Computed values

Crystal & Space group & Case & expt. & Theory & Remark & Result \\
\hline
Li₃CsCl₄ & I4̄m2 & - & - & r²SCAN+rVV10 & - & crystal density 2.61 g/cm^3; E_compound − E_competing phases 30 meV per atom; atomization energy per atom 3.51 eV/atom \\
GeO2 & Cmcm & - & GeO2 (amorphous): density 3.629 g/cm³; GeO2 (rutile, P42/mnm): band gap 4.68 eV & HSE & - & calculated smallest direct gap 3.60 eV; crystal density 5.39 g/cm^3; E_compound − E_competing phases 144 meV per atom \\
ReW & Pm3̄m & - & - & AM05 & - & density of electronic states g(E) within roughly 0.2 eV on either side of the Fermi level 0.857 states/eV per atom \\
MnKHO & Cmce & - & - & a test of r²SCAN+rVV10's magnetic order (no splitting calculated) & - & mean altermagnetic spin-splitting energy calculated with the HSE06 hybrid functional 0.000 eV \\
ZrSeO₃F₂ & Pnma & - & - & r²SCAN & - & V/N 17 A^3/atom \\
PtZrGe & F4̄3m & - & - & PET-OMAD-S (machine-learned potential) & - & heat of formation -1.0 eV/atom \\
alpha-SnSe & Pnma & +1.2% shear strain between [001] and [100] & unstrained SnSe (Pnma): smallest direct gap 1.3 eV (bulk) & HSE06@PBE & doubtful: the step to a band edge, which was taken from another method's bands, may not hold here & calculated direct gap Eg,dir 1.370 eV \\
RuSe2 & Pnnm & on the lattice of FeSe2 & - & r²SCAN & - & calculated direct gap Eg,dir 1.458 eV \\
PdMgNaH₆ & F4̄3m & - & - & PBEsol with the coupling to phonons & - & linear specific heat coefficient 11.47 mJ/(mol K²) \\
CoGeP & F4̄3m & - & - & r²SCAN & - & heat of formation -0.1 eV/atom \\
alpha-NiS & P63/mmc & -1.6% uniaxial strain along [1-100] & unstrained NiS (P63/mmc): volume 13.71 Å³/atom (300 K, diffraction) & GGA-PBEsol & - & V/N 13 A^3/atom \\
KCsCl₂ & P4/mmm & - & - & GGA-PBE & - & static k value 11 \\
Ac₂CCl₂ & R3̄m & - & - & r²SCAN+D4 & - & heat of formation -1.6 eV/atom \\
Ti₂ZnNiO₆ & R3 & uniaxially strained by -1% along [11̄00] & - & WC & - & calculated Eg 1.2 eV \\
Ba2MnNbO6 & I4/mmm & - & - & r²SCAN+rVV10 & - & V/N 13 A^3/atom \\
Tl₂Rh & I4/mcm & - & - & GGA-PBE & - & crystal density 12.71 g/cm^3; E_compound − E_competing phases 34 meV per atom; atomization energy per atom 3.21 eV/atom; electronic density of states at the Fermi level N(EF) 0.57 per eV per atom \\
Cd₂BaAs₂ & P3̄m1 & in the unit cell of BaCd₂P₂ & unstrained Cd2BaAs2 (P-3m1): band gap 0.73 eV (powder, photoluminescence) & MS2 & - & calculated direct gap Eg,dir 0.793 eV \\
LiCrO2 & I41/amd & - & - & r²SCAN+U & - & crystal density 4.44 g/cm^3; E_compound − E_competing phases 35 meV per atom \\
half-Heusler TiPdSn & F-43m & - & - & r²SCAN+rVV10 & - & V/N 19 A^3/atom \\
wurtzite ZnO & - & - & hole mass 0.59 m_e (wurtzite, single value) & DFT-LDA & - & mh* (harmonic average over directions) 0.447 m_0 \\
TaRuNiAl & P4mm & - & - & GGA-PBEsol & - & directionally averaged resistivity–mean free path product 8.907 10⁻¹⁶ Ω m²; resistivity–mean free path product in the basal plane 8.301 10⁻¹⁶ Ω m²; ρλ product along [001] 10.43 10⁻¹⁶ Ω m²; ν (Hill average) 0.364; polycrystalline longitudinal sound velocity 5.151 km/s; shear sound speed (polycrystalline) 2.384 km/s \\
MgSrF₄ & Cmc2₁ & - & MgSrF4 (Cmcm): density 3.9 g/cm³ (X-ray density, X-ray powder diffraction) & r²SCAN+rVV10 & - & crystal density 3.98 g/cm^3; E_compound − E_competing phases 16 meV per atom; atomization energy per atom 5.28 eV/atom \\
GaAgTe₂ & I4̄2d & - & - & r²SCAN & - & mh* (harmonic average over directions) 0.168 m_0 \\
MoTa₂H₂ & I4̄m2 & - & - & r²SCAN & - & total magnetic moment per atom 0.0 μ_B/atom \\